Computed values

At the HSE06 level, PdSnP (P21/c) shows a computed band gap with spin-orbit coupling of 0.00 eV.

According to PBEsol, Hf5ZrGa3O3 (Cm) has a formation energy of -1.41 eV/atom.

At the r²SCAN with HSE06 band edges level, H in an interstitial position (H_i) in monoclinic LaVO4 (in the growth regime where the defect forms most readily) shows a formation energy with Fermi level at valence band top (charge +1) of -2.33 eV, a formation energy with Fermi level at valence band top (charge 0) of 1.48 eV and a formation energy with Fermi level at valence band top (charge -1) of 6.23 eV.

At the PBEsol level, MgGeP2O8 (C2/m) (+1% [001] uniaxial strain) shows a lowest optical phonon at the zone centre (negative if imaginary) of 137.1 cm⁻¹, a mean electronic relative permittivity of 3.107 and a long-wavelength refractive index (mean over directions) of 1.763.

At the r2SCAN level, MgGa7 (Fm-3m) (remark: metallic, and in good metals electrons carry most of the heat) shows a bulk over shear modulus of 5.41, a longitudinal sound speed of 3.45 km/s, a transverse sound speed of 1.33 km/s, a mean sound speed of 1.50 km/s, a Debye temperature of 171 K and a minimum lattice thermal conductivity of 0.50 W/(m K).

According to r2SCAN, TmPtP (P-6m2) has a states at the Fermi level of 0.33 per eV per atom.

At the revPBE level, Sr2Co2O5 (Ima2) shows a spin moment of Co of 2.45 μB and a spin moment of O of 0.33 μB. In the lab, it shows an ordered moment of 3.12 μB (for Co, give or take 0.13, the larger of two, on the octahedral site, at 10 K, by neutron diffraction, on a powder).

At the r²SCAN+rVV10 with HSE06 band edges level, a vacancy on the S sublattice (V_S) in Dy4Te3S4 (C2/m) (Wyckoff position 4g (0, 0.28, 0)) (remark: further charges may be stable; 4f levels left out) shows a transition level above valence band (+2/+1) of 1.33 eV, a transition level below conduction band (+2/+1) of 0.74 eV, a transition level above valence band (+1/0) of 1.36 eV and a transition level below conduction band (+1/0) of 0.71 eV.

At the r2SCAN level, UPuNiPt (F-43m) shows a states at the Fermi level of 0.89 per eV per atom.

At the HLE17 level, Mg4SSe2Te (C2) shows a mean electron effective mass of 0.27 m_e.

At the MACE-MPA-0 (machine-learned potential) level, CoCu8 (I4/mmm) shows a bulk modulus of 134 GPa.

According to r²SCAN+rVV10, In2Sn2Se5 (C2/m) has a bulk modulus of 28 GPa.